DFT results

Formula	Space group	System	expt.	Theory	Volume per atom [A^3/atom]
orthorhombic La2AsSe	Pmmn, orthorhombic	-	-	GGA-PBEsol	27.9
monoclinic In2Ga2SSe3	Pm, monoclinic	-	-	PET-OMat-S+D3(BJ) (machine-learned potential)	26.0
tetragonal TlAgTe2	I-4m2, tetragonal	-	volume 29.23 Å³/atom (diffraction)	BLYP	34.4
monoclinic Tl5Y3S12	C2/m, monoclinic	-	-	r²SCAN	26.6
monoclinic Ni2GaP	P2_1/c, monoclinic	-	-	r²SCAN	12.4
orthorhombic BaSr2FeO5	Immm, orthorhombic	in the ferromagnetic phase	-	r²SCAN	14.5
cubic Zr12Co6Bi	Im-3, cubic	-	-	r²SCAN	19.5
TbYAg2Se4	Cmm2	-	-	r²SCAN	24.6